Y2Co2Ga(100) surface (Cmmm), 5.6 Å thick / PBEsol+DMFT / electronic heat capacity coefficient: 33.265 mJ/(mol K²)
CuHgH2F8 (P-1) / r2SCAN+rVV10 / E above hull: 104 meV atom⁻¹ / cohesive energy (E_coh): 2.85 eV atom⁻¹ / N(EF): 0.28 per eV per atom / unenhanced Sommerfeld coefficient γ: 7.9 mJ/(mol K²) / mass density: 5.16 g/cc / E_form (SOC): -1.462 eV atom⁻¹
Cu8As2P (Immm) / r2SCAN meta-GGA / E above hull: 97 meV atom⁻¹ / cohesive energy (E_coh): 3.60 eV atom⁻¹ / N(EF): 0.23 per eV per atom / unenhanced Sommerfeld coefficient γ: 5.9 mJ/(mol K²) / mass density: 7.86 g/cc
NiCuSb2 (P-3m1) / PBEsol+DMFT / electronic heat capacity coefficient: 3.968 mJ/(mol K²)
scheelite-type LaAsO4 / DFT (PBEsol) / softest optical mode frequency at q = 0 (negative if unstable): 112.6 cm-1 / mean coefficient of linear thermal expansion at T = 300 K: 6.935 ppm/°C / Grüneisen parameter at 300 K: 1.188 / isobaric heat capacity at 300 K: 114.66 J/(mol K) / entropy (298.15 K): 121.98 J/(mol K)
CoPt3Ni4 (P4/mmm) / PBEsol+DMFT / electronic heat capacity coefficient: 89.28 mJ/(mol K²)
AgAlSe2 (P-4m2) / DFT (PBEsol) / softest optical mode frequency at q = 0 (negative if unstable): 45.80 cm-1 / mean coefficient of linear thermal expansion at T = 300 K: 2.494 ppm/°C / Grüneisen parameter at 300 K: 0.290 / isobaric heat capacity at 300 K: 92.88 J/(mol K) / entropy (298.15 K): 152.88 J/(mol K)
Y3CoZn (C2/m) / r2SCAN meta-GGA / E above hull: 89 meV atom⁻¹ / cohesive energy (E_coh): 3.83 eV atom⁻¹ / N(EF): 0.90 per eV per atom / unenhanced Sommerfeld coefficient γ: 10.65 mJ/(mol K²) / mass density: 5.37 g/cc
full-Heusler Ru2MnGe / r2SCAN meta-GGA / E above hull: 0.0 meV atom⁻¹ / cohesive energy (E_coh): 5.28 eV atom⁻¹ / N(EF): 0.52 per eV per atom / unenhanced Sommerfeld coefficient γ: 4.96 mJ/(mol K²) / mass density: 10.29 g/cc
Sc3SeS2 (P63/mmc) / a learned potential, harmonic, on a structure that the potential relaxed and DFT didn't / MLIP ratio of the top to the bottom of the first phonon gap (1 if gapless): 1.35 / ZPE (MLIP): 40.2 meV atom⁻¹ / MLIP vibrational entropy S_vib at 298 K: 165.0 J/(mol K)
Gd2TeS2 (P-3m1) / r2SCAN+rVV10 / constant-volume heat capacity at 50 K: 47.0 J/(mol K) / constant-volume heat capacity at 100 K: 83.0 J/(mol K) / constant-volume heat capacity at 200 K: 110.0 J/(mol K) / constant-volume heat capacity at 298 K: 117.5 J/(mol K) / constant-volume heat capacity at 600 K: 123.0 J/(mol K) / constant-volume heat capacity at 1000 K: 124.0 J/(mol K)
Ni3Rh4Ir (C2/m) / r2SCAN meta-GGA / E above hull: 40 meV atom⁻¹ / cohesive energy (E_coh): 5.33 eV atom⁻¹ / N(EF): 1.11 per eV per atom / unenhanced Sommerfeld coefficient γ: 20.88 mJ/(mol K²) / mass density: 12.64 g/cc / E_form (SOC): 0.024 eV atom⁻¹
MgBeSe2 (I-42d) / PET-OMAD-S (machine-learned potential) / softest optical mode frequency at q = 0 (negative if unstable): 86.95 cm-1 / mean coefficient of linear thermal expansion at T = 300 K: 5.129 ppm/°C / Grüneisen parameter at 300 K: 0.526 / isobaric heat capacity at 300 K: 86.72 J/(mol K) / entropy (298.15 K): 112.40 J/(mol K)
Hf4Co2NiPt (P-1), superlattice with 2/2 periodicity / PBEsol+DMFT / electronic heat capacity coefficient: 12.888 mJ/(mol K²)
MgPd2Ga (Fm-3m) / DFT (PBEsol) / softest optical mode frequency at q = 0 (negative if unstable): 119.7 cm-1 / mean coefficient of linear thermal expansion at T = 300 K: 15.29 ppm/°C / Grüneisen parameter at 300 K: 2.380 / isobaric heat capacity at 300 K: 98.24 J/(mol K) / entropy (298.15 K): 144.12 J/(mol K)
TiPd5Ge (P4/mmm) / r2SCAN meta-GGA / E above hull: 0.0 meV atom⁻¹ / cohesive energy (E_coh): 4.76 eV atom⁻¹ / N(EF): 0.30 per eV per atom / unenhanced Sommerfeld coefficient γ: 4.97 mJ/(mol K²) / mass density: 10.05 g/cc
Sc4COS2 (P2/m) / r2SCAN meta-GGA / E above hull: 67 meV atom⁻¹ / cohesive energy (E_coh): 6.15 eV atom⁻¹ / N(EF): 0.35 per eV per atom / unenhanced Sommerfeld coefficient γ: 6.64 mJ/(mol K²) / mass density: 3.85 g/cc
SrBi3 (Pm-3m) / PBEsol with spin–orbit coupling / superconducting pairing gap: 0.65 meV / superconducting gap spread: 26 % / London penetration depth λL: 54 nm / SC coherence length (ξ): 120 nm / Sommerfeld constant γ including the electron-phonon factor (1 + λ): 10 mJ/(K² mol of formula units) / electronic density of states N(EF) for both spin directions: 0.52 per eV per atom [measured: Sommerfeld coefficient 10.24 mJ/(mol K²) (from the heat capacity, on a single crystal)]
SrCu4As2 (R-3m) / r2SCAN meta-GGA / E above hull: 28 meV atom⁻¹ / cohesive energy (E_coh): 3.71 eV atom⁻¹ / N(EF): 0.21 per eV per atom / unenhanced Sommerfeld coefficient γ: 3.50 mJ/(mol K²) / mass density: 6.93 g/cc
PdCu5 (Amm2) / r2SCAN meta-GGA / E above hull: 37 meV atom⁻¹ / cohesive energy (E_coh): 3.96 eV atom⁻¹ / N(EF): 0.31 per eV per atom / unenhanced Sommerfeld coefficient γ: 4.32 mJ/(mol K²) / mass density: 9.67 g/cc
NbCoPt6 (C2/m) / r2SCAN meta-GGA / E above hull: 28 meV atom⁻¹ / cohesive energy (E_coh): 6.07 eV atom⁻¹ / N(EF): 0.63 per eV per atom / unenhanced Sommerfeld coefficient γ: 11.84 mJ/(mol K²) / mass density: 18.15 g/cc / E_form (SOC): -0.391 eV atom⁻¹
epsilon1-Cu3Ge / r2SCAN, harmonic, at constant volume / lattice specific heat at 298 K in the harmonic approximation (r2SCAN): 95.2 J/(mol K)
MnFeN2 (I-42d) / r2SCAN meta-GGA / E above hull: 43 meV atom⁻¹ / cohesive energy (E_coh): 4.69 eV atom⁻¹ / N(EF): 0.34 per eV per atom / unenhanced Sommerfeld coefficient γ: 3.24 mJ/(mol K²) / mass density: 5.35 g/cc
Pd4Sn3 (I4/mmm) / r2SCAN meta-GGA / E above hull: 124 meV atom⁻¹ / cohesive energy (E_coh): 4.13 eV atom⁻¹ / N(EF): 0.34 per eV per atom / unenhanced Sommerfeld coefficient γ: 5.67 mJ/(mol K²) / mass density: 10.35 g/cc / E_form (SOC): -0.382 eV atom⁻¹
Nb3W4Mo (P4/mmm) / PBEsol+DMFT / electronic heat capacity coefficient: 9.776 mJ/(mol K²)
TiWMoAl (F-43m), (110) surface, 4.4 Å film / PBEsol+DMFT / electronic heat capacity coefficient: 16.200 mJ/(mol K²)
LaMn2PN (Cmcm) / r2SCAN meta-GGA / E above hull: 0.0 meV atom⁻¹ / cohesive energy (E_coh): 4.81 eV atom⁻¹ / N(EF): 0.42 per eV per atom / unenhanced Sommerfeld coefficient γ: 4.90 mJ/(mol K²) / mass density: 6.27 g/cc
CrRh5Pt2 (I4/mmm) / r2SCAN meta-GGA / E above hull: 35 meV atom⁻¹ / cohesive energy (E_coh): 5.38 eV atom⁻¹ / N(EF): 0.94 per eV per atom / unenhanced Sommerfeld coefficient γ: 17.76 mJ/(mol K²) / mass density: 14.17 g/cc / E_form (SOC): -0.118 eV atom⁻¹
Na2YPaS4 (P2/m) / r2SCAN meta-GGA / E above hull: 46 meV atom⁻¹ / cohesive energy (E_coh): 4.96 eV atom⁻¹ / N(EF): 0.20 per eV per atom / unenhanced Sommerfeld coefficient γ: 3.84 mJ/(mol K²) / mass density: 4.47 g/cc / E_form (SOC): -1.900 eV atom⁻¹
Y3Ag (P4/mmm) / r2SCAN meta-GGA / E above hull: 49 meV atom⁻¹ / cohesive energy (E_coh): 3.92 eV atom⁻¹ / N(EF): 0.88 per eV per atom / unenhanced Sommerfeld coefficient γ: 8.24 mJ/(mol K²) / mass density: 5.36 g/cc
Ni14PtGe (Amm2) / r2SCAN meta-GGA / E above hull: 51 meV atom⁻¹ / cohesive energy (E_coh): 4.70 eV atom⁻¹ / N(EF): 1.04 per eV per atom / unenhanced Sommerfeld coefficient γ: 39.0 mJ/(mol K²) / mass density: 10.19 g/cc / E_form (SOC): -0.032 eV atom⁻¹
Ba2Rh3InSn4 (P-4m2) / r2SCAN meta-GGA / E above hull: 96 meV atom⁻¹ / cohesive energy (E_coh): 4.15 eV atom⁻¹ / N(EF): 0.68 per eV per atom / unenhanced Sommerfeld coefficient γ: 16.1 mJ/(mol K²) / mass density: 7.89 g/cc / E_form (SOC): -0.565 eV atom⁻¹